Q: What does r2SCAN+rVV10 give for CaCoP in P4/nmm?
A: The average Bader volume per Ca atom is 17.1 Å3, the average Bader volume per Co atom is 11.4 Å3 and the average Bader volume per P atom is 27.6 Å3.

Task: estimate the DFT-r2SCAN result for ilmenite-type zinc metatitanate.
Answer: electronic dielectric constant 5.32, ε$_{ion}$ 19.1, refractive index 2.31, optical birefringence 0.226, optical reflectivity at photon energies below E$_{g}$ 0.156 and α$_{el}$ 7.26 Å³ per formula unit

Q: What does PET-OMat-S (machine-learned potential) give for TiTa$_{3}$Si$_{2}$ in Fmm2?
A: The shear modulus (VRH average) is 104.6 GPa, the aggregate Young's modulus Y (VRH) is 266.1 GPa, the Poisson's ratio (Voigt–Reuss–Hill average) is 0.272, the isotropic aggregate V$_{P}$ is 5.464 km/s, the polycrystalline shear wave velocity is 3.059 km/s and the elastic-constant Debye temperature T$_{D}$ is 402.2 K.

Task: estimate the r2SCAN+U result for Fe$_{3}$RhO$_{6}$ in Ia-3.
Answer: net magnetization after relaxing the spin orientations 0.00 T and energy of the FM state above the lowest magnetic order (collinear or noncollinear) 111 meV per magnetic atom

Q: What does DFT-r2SCAN give for Sc4Co2CuGa in R-3m?
A: The Ga 4s PDOS per atom integrated over occupied states is 1.3, the occupied Ga 4s band center relative to the Fermi level is -6.68 eV, the Ga 4p PDOS per atom integrated over occupied states is 2.9 and the occupied Ga 4p band center relative to the Fermi level is -2.21 eV.

Q: What does DFT-r2SCAN give for Nb$_{6}$Al$_{7}$ in R-3m?
A: The real permittivity ε′ at 633 nm is 0.39 and the imaginary part of the relative permittivity at 633 nm is 25.

Task: estimate the DFT-r2SCAN result for Ca$_{2}$Rh$_{5}$ZnP$_{2}$ in P4/mbm.
Answer: atomic volume 15.6 Å³ per atom

Q: What does DFT-r2SCAN give for ZrNb$_{2}$Al$_{4}$ in I4/mmm?
A: The Zr 4d PDOS per atom integrated over occupied states is 3.0, the occupied Zr 4d band center relative to the Fermi level is -1.75 eV, the Nb 4d PDOS per atom integrated over occupied states is 4.4, the occupied Nb 4d band center relative to the Fermi level is -2.16 eV, the Al 3p PDOS per atom integrated over occupied states is 2.2 and the occupied Al 3p band center relative to the Fermi level is -3.03 eV.

Task: estimate the DFT-HSE06 result for Li substituting for Ge in WGe2 in I4/mmm (1 in 18).
Answer: near-Fermi-level density of states (DOS, window half-width ≈ 0.4 eV) 0.261 states/eV per atom

Task: estimate the DFT-r2SCAN result for Lu$_{2}$WRu$_{6}$Sn$_{3}$ in Immm.
Answer: rigidity modulus 107 GPa and tensile modulus 272 GPa

Q: What does r2SCAN+rVV10 give for I4/mcm Pt3Ge(112) on F-43m SiC(110) (remark: this method failed a lab check: work of separation)?
A: The ideal work of separation (W$_{sep}$) is 3.53 J/m².

Q: What does DFT-r2SCAN give for Ca$_{2}$MgSn in P4/mmm?
A: The Sn 5s PDOS per atom integrated over occupied states is 1.8, the occupied Sn 5s band center relative to the Fermi level is -7.04 eV, the Sn 5p PDOS per atom integrated over occupied states is 4.2 and the occupied Sn 5p band center relative to the Fermi level is -1.69 eV.

Q: What does DFT-r2SCAN give for Sc$_{4}$Pd$_{2}$AgZn in R-3m?
A: The width of the hyperbolic frequency range is 0.00 eV and the mean imaginary part of the interband dielectric function from 800 to 2500 nm is 15.

Q: What does DFT-HSE06 give for Cd$_{2}$Sn$_{3}$O$_{8}$ in P4$_{3}$32?
A: The atomic volume is 14.3 Å³ per atom.

Task: estimate the r2SCAN+rVV10 with HSE06 band edges result for KPrTe$_{2}$(0001) with a LaZn(111) overlayer (remark: this method failed a lab check: a barrier's change between two metals on one substrate; 4f levels left out).
Answer: Schottky barrier to the conduction band 0.20 eV and Schottky barrier to the valence band 1.40 eV

In experiments on SrCO3 (Pnma), the bulk modulus is 64 GPa (Brillouin scattering).
Q: What does DFT (LDA) give for strontianite (strontium carbonate)?
A: The bulk modulus B is 73 GPa.

Task: estimate the DFT-PBEsol result for bismuth oxyselenide in I4/mmm (shear strain of +4.5% between the [001] and [110] directions).
Answer: lowest optical phonon frequency at Γ (imaginary shown as negative) 50.21 cm⁻¹

Q: What does DFT-r2SCAN give for SmRhBi in Pnma?
A: The reflectance (λ = 450 nm) is 43 %, the reflectance (λ = 550 nm) is 43 %, the reflectance (λ = 633 nm) is 43 % and the reflectance (λ = 650 nm) is 43 %.

Q: What does DFT-PBEsol give for lead monotelluride in P6$_{3}$/mmc?
A: The lowest optical phonon frequency at Γ (imaginary shown as negative) is 22.16 cm⁻¹.

Task: estimate the DFT-r2SCAN result for CaGaSiH in P3m1.
Answer: basal-plane hole effective mass 0.41 m_e and c-axis hole effective mass 0.44 m_e

Task: estimate the PET-OMat-S (machine-learned potential) result for BaMgZn$_{2}$ in R3m (uniaxial [0001] strain of +2%).
Answer: atomic volume 28.5 Å³ per atom

Task: estimate the HISS result for Ca$_{2}$TiSnO$_{6}$ in Fm-3m (remark: doubtful).
Answer: reciprocal of the direction-averaged inverse hole effective mass 1.052 m_e

Q: What does DFT-r2SCAN give for Sc3Ni8Zn in R3m?
A: The PDOS(E$_{F}$) of scandium 3d orbitals per eV per atom of Sc is 0.37, the PDOS(E$_{F}$) of nickel 3d orbitals per eV per atom of Ni is 0.65 and the PDOS(E$_{F}$) of zinc 3d orbitals per eV per atom of Zn is 0.006.

Q: What does PET-MAD-S 1.6 (machine-learned potential) give for neutral interstitial hydrogen in Sc$_{2}$HfS$_{4}$ in Cmmm (vs. pure elements, 28 atoms/cell)?
A: The energy of formation is 0.60 eV.